First-principles data

According to AM05, AuNi2Pt3 in P4/mmm, tetragonal (under an applied pressure of 7.5 GPa) has a volume of 13.4 Å³/atom. According to r2SCAN+rVV10, BeSiSb2 in I-42d has a volume of 24.3 Å³/atom. According to PET-OMat-S (machine-learned potential), PbZnAg2S4 in I-4, tetragonal (ε_biax = -0.5% in the (001) plane) has a volume of 24.3 Å³/atom. According to r2SCAN+rVV10, GaInAsSb in P4/mmm, tetragonal (under an applied pressure of 0.5 GPa) has a volume of 23.2 Å³/atom. According to r2SCAN, FrBrCl in C2/m (at 3 GPa) has a volume of 36.4 Å³/atom. According to PBEsol, V3TiSi2C6 in P3m1, trigonal has a volume of 11.2 Å³/atom. According to r2SCAN, Bi2PtRh in P-3m1, trigonal has a volume of 22.0 Å³/atom. At the r2SCAN level, Zr8C3O2 in R-3m, rhombohedral shows a volume of 15.4 Å³/atom. At the r2SCAN level, GaSrF5 in C2/c, monoclinic shows a volume of 15.5 Å³/atom. At the PBE+D3 level, MnGeAs2 in I-42d shows a volume of 22.6 Å³/atom. According to r2SCAN, CuPd3Mn in C2/c, monoclinic has a volume of 14.3 Å³/atom. According to PBEsol, SiC in P3m1 has a volume of 10.4 Å³/atom. In the lab, SiC (R3m) shows a volume of 10.33 Å³/atom (diffraction).